Calculations on ordered SnZr$_{0.5}$Ti$_{0.5}$O$_{3}$ (R3m, rhombohedral) with MACE-MPA-0 (machine-learned potential) yield a lowest optical phonon at the zone centre (negative if imaginary) of 42.23 cm⁻¹.

With GGA-PBEsol, we obtain for A15 V3Ge (Pm-3n) a lowest optical phonon at the zone centre (negative if imaginary) of 129.6 cm⁻¹.

In experiments on unstrained OZn (P63mc), the thermal conductivity is 54 W/(m K) (300 K, handbook value) and the thermal conductivity is 54 W/(m K) (single crystal, along c, 300 K). In experiments on unstrained OZn (wurtzite, P63mc), the thermal conductivity is 60 W/(m K) (in the basal plane). With PET-OMat-S+D3(BJ) (machine-learned potential), we obtain for OZn (F$\bar{4}$3m, cubic) (biaxial ε$_{∥}$ = -1.2%, (001) plane) a lowest optical phonon at the zone centre (negative if imaginary) of 377.2 cm⁻¹, a mean lattice thermal conductivity at 300 K of 54.38 W/(m K), a lattice thermal conductivity across the c axis at 300 K of 52.38 W/(m K), a lattice thermal conductivity along the c axis at 300 K of 58.37 W/(m K) and a mean lattice thermal conductivity at 300 K with a single isotope of each element of 60.91 W/(m K).

Calculations on CN$_{3}$Ti$_{4}$ (P4/mmm, tetragonal) with GGA-PBEsol yield a lowest optical phonon at the zone centre (negative if imaginary) of 202.5 cm⁻¹, a resistivity from phonons at 300 K (in the basal plane) of 16.82 μΩ cm, a resistivity from phonons at 300 K (along c) of 16.58 μΩ cm, an electron-phonon coupling constant λ of 0.601 and an electrons' mean free path at 300 K of 4.660 nm.

Calculations on As$_{2}$CSr (R$\bar{3}$m, rhombohedral) with rev-vdW-DF2 yield a lowest optical phonon at the zone centre (negative if imaginary) of 72.04 cm⁻¹.

With LDA, we obtain for ordered Si$_{0.5}$Ge$_{0.5}$ (P$\bar{6}$m2, hexagonal) (-1.5% biaxial strain parallel to (10$\bar{1}$0), zero out-of-plane strain) a lowest optical phonon at the zone centre (negative if imaginary) of 65.36 cm⁻¹.

Calculations on MoW$_{2}$ (I4/mmm, tetragonal) with PET-MAD-S 1.6 (machine-learned potential) yield a lowest optical phonon at the zone centre (negative if imaginary) of 135.0 cm⁻¹.

Calculations on CNTaZr (P4/mmm, tetragonal) with MACE-MPA-0 (machine-learned potential) yield a lowest optical phonon at the zone centre (negative if imaginary) of 125.7 cm⁻¹.

With Stillinger-Weber (force field), we obtain for TeZn (biaxial ε$_{∥}$ = +1.6%, (001) plane) a lowest optical phonon at the zone centre (negative if imaginary) of 274.5 cm⁻¹.

With GGA-PBEsol, we obtain for O$_{4}$SiTi (I$\bar{4}$m2, tetragonal) a lowest optical phonon at the zone centre (negative if imaginary) of 247.2 cm⁻¹, a mean electronic relative permittivity of 5.022, a mean lattice thermal conductivity at 300 K of 23.55 W/(m K), a lattice thermal conductivity across the c axis at 300 K of 23.95 W/(m K), a lattice thermal conductivity along the c axis at 300 K of 22.73 W/(m K) and a mean lattice thermal conductivity at 300 K with a single isotope of each element of 23.70 W/(m K).

When O2Sn (P42/mnm) is measured, the thermal conductivity is 30.4 W/(m K) (328 K), the thermal conductivity is 55 W/(m K) (rutile, in the basal plane) and the thermal conductivity is 51.4 W/(m K) (tetragonal, single crystal, along c, 298 K, laser flash). With GGA-PBEsol, we obtain for cassiterite (O$_{2}$Sn) a lowest optical phonon at the zone centre (negative if imaginary) of 101.8 cm⁻¹, a mean lattice thermal conductivity at 300 K of 36.23 W/(m K), a lattice thermal conductivity across the c axis at 300 K of 30.31 W/(m K), a lattice thermal conductivity along the c axis at 300 K of 48.06 W/(m K) and a mean lattice thermal conductivity at 300 K with a single isotope of each element of 38.13 W/(m K).

Calculations on Ge$_{2}$Ni$_{7}$Si$_{2}$ (P3m1, trigonal) with PET-OMat-S (machine-learned potential) yield a lowest optical phonon at the zone centre (negative if imaginary) of 44.10 cm⁻¹.

With GGA-PBEsol, we obtain for Cs2TiCl6 (Fm-3m) a lowest optical phonon at the zone centre (negative if imaginary) of 48.98 cm⁻¹.

Calculations on alpha-Pt$_{2}$Si (pressurized to 3 GPa) with SevenNet-l3i5 (machine-learned potential) (remark: doubtful: this method may have relaxed the cell to another structure than the given one) yield a lowest optical phonon at the zone centre (negative if imaginary) of 132.3 cm⁻¹.

With GGA-PBEsol, we obtain for hexagonal LiO (P63/mmc) (+1.5% biaxial strain in the (11-20) plane) a lowest optical phonon at the zone centre (negative if imaginary) of 119.7 cm⁻¹.

Calculations on RbN3 (R-3m) with GGA-PBEsol yield a lowest optical phonon at the zone centre (negative if imaginary) of 115.8 cm⁻¹, a mean electronic relative permittivity of 2.237, a long-wavelength refractive index (mean over directions) of 1.496 and a birefringence (extraordinary less ordinary index) of 0.368.

With r²SCAN, we obtain for Ag$_{2}$AuIn (P$\bar{3}$m1, trigonal) a lowest optical phonon at the zone centre (negative if imaginary) of 45.79 cm⁻¹, a resistivity from phonons at 300 K (in the basal plane) of 6.846 μΩ cm, a resistivity from phonons at 300 K (along c) of 8.646 μΩ cm, an electron-phonon coupling constant λ of 0.417 and an electrons' mean free path at 300 K of 13.54 nm.

Calculations on cubic perovskite CsF$_{3}$Sr (at the lattice parameters of CsHgF$_{3}$) with GGA-PBE yield a lowest optical phonon at the zone centre (negative if imaginary) of 33.08 cm⁻¹, a mean electronic relative permittivity of 2.300, a long-wavelength refractive index (mean over directions) of 1.516 and a birefringence (extraordinary less ordinary index) of 0.000.

Calculations on ZrNbMoC2 (R3m) with r²SCAN yield a lowest optical phonon at the zone centre (negative if imaginary) of 125.8 cm⁻¹.

With GGA-PBEsol, we obtain for tetragonal C$_{2}$Ca (ε_[110] = +1%, uniaxial) a lowest optical phonon at the zone centre (negative if imaginary) of 216.5 cm⁻¹.

Calculations on In$_{3}$Li$_{5}$O$_{4}$ (Cm, monoclinic) with MACE-MPA-0 (machine-learned potential) yield a lowest optical phonon at the zone centre (negative if imaginary) of -77.40 cm⁻¹.

With GGA-PBEsol, we obtain for ordered Hf$_{0.5}$Zr$_{0.25}$Ti$_{0.25}$N (I4/mmm, tetragonal) a lowest optical phonon at the zone centre (negative if imaginary) of 127.7 cm⁻¹, a resistivity from phonons at 300 K (in the basal plane) of 18.15 μΩ cm, a resistivity from phonons at 300 K (along c) of 17.25 μΩ cm, an electron-phonon coupling constant λ of 0.850 and an electrons' mean free path at 300 K of 3.932 nm.

Calculations on Bi$_{2}$Cd (I4/mmm, tetragonal) (at the lattice parameters of Bi$_{2}$Pd) with r2SCAN+rVV10 yield a lowest optical phonon at the zone centre (negative if imaginary) of 29.81 cm⁻¹.

With PET-MAD-S 1.6 (machine-learned potential), we obtain for Ca$_{3}$Cl$_{3}$Sb (Pm$\bar{3}$m, cubic) a lowest optical phonon at the zone centre (negative if imaginary) of 60.81 cm⁻¹.

Calculations on AlB2-type TaB2 (P6/mmm) (-1% biaxial strain in the (11-20) plane) with PET-MAD-S 1.6 (machine-learned potential) yield a lowest optical phonon at the zone centre (negative if imaginary) of 419.0 cm⁻¹.

With GGA-PBEsol, we obtain for YBi2O4Cl (P4/mmm) a lowest optical phonon at the zone centre (negative if imaginary) of 56.72 cm⁻¹, a mean lattice thermal conductivity at 300 K of 7.216 W/(m K), a lattice thermal conductivity across the c axis at 300 K of 10.21 W/(m K), a lattice thermal conductivity along the c axis at 300 K of 1.231 W/(m K) and a mean lattice thermal conductivity at 300 K with a single isotope of each element of 7.238 W/(m K).

With GGA-PBEsol, we obtain for N$_{3}$NbTaTi (I4mm, tetragonal) a lowest optical phonon at the zone centre (negative if imaginary) of 107.2 cm⁻¹.

With PET-OMAD-S (machine-learned potential), we obtain for C$_{4}$MoSi$_{3}$ (P3m1, trigonal) a lowest optical phonon at the zone centre (negative if imaginary) of 101.6 cm⁻¹.

When MgCO3 (R-3c) is measured, the thermal conductivity is 5.82 W/(m K) (magnesite, 298 K, natural), the thermal conductivity is 5.83 W/(m K) (magnesite) and the thermal conductivity is 5.83 W/(m K) (magnesite, polycrystal, 298 K, average over crystal orientations). With GGA-PBEsol, we obtain for magnesite (MgCO3) (R-3c) a lowest optical phonon at the zone centre (negative if imaginary) of 213.2 cm⁻¹, a mean lattice thermal conductivity at 300 K of 15.89 W/(m K), a lattice thermal conductivity across the c axis at 300 K of 15.90 W/(m K), a lattice thermal conductivity along the c axis at 300 K of 15.86 W/(m K) and a mean lattice thermal conductivity at 300 K with a single isotope of each element of 16.23 W/(m K).

With Stillinger-Weber (force field), we obtain for CdHgSSe (P3m1) a lowest optical phonon at the zone centre (negative if imaginary) of 64.76 cm⁻¹.

Calculations on InBN2 (P-4m2) with PET-OMAD-S (machine-learned potential) yield a lowest optical phonon at the zone centre (negative if imaginary) of 252.3 cm⁻¹.

With RPBE, we obtain for zinc-blende GaSb (F-43m) (-4.5% biaxial strain in the (111) plane) a lowest optical phonon at the zone centre (negative if imaginary) of 217.4 cm⁻¹.